Simulation summary

As<sub>2</sub>BaPt<sub>2</sub>Sr in P-3m1 was studied in r2SCAN+rVV10, where its nearest-neighbour Pt–As distance equals 2.47 Å, its nearest-neighbour Sr–Pt distance equals 3.30 Å and its nearest-neighbour Ba–As distance equals 3.43 Å.
Al<sub>2</sub>Ni<sub>13</sub> in P-1 was studied in DFT (r2SCAN), where its bulk resistivity times mean free path along the axis where the product is largest equals 10.9 ×10⁻¹⁶ Ω m² and its spin polarization P of the electric current equals 74 %.
Measurements on FeGa (R-3m) find a volume of 13.33 Å³/atom (diffraction). FeGa in P6/mmm was studied in r2SCAN+rVV10, where its average volume per atom equals 14.7 A^3/atom.
Ta2Nb3Mo2 in R-3m was studied in PBEsol + spin-orbit coupling, where its electron-phonon coupling strength equals 0.59, its share of the total EPC constant due to the three lowest-frequency phonon branches equals 26 %, its SC transition temperature (Tc) equals 2.7 K, its anisotropic superconducting transition temperature equals 2.9 K, its T<sub>c</sub>^McMillan equals 3.0 K and its T<sub>c</sub>^AD equals 3.1 K.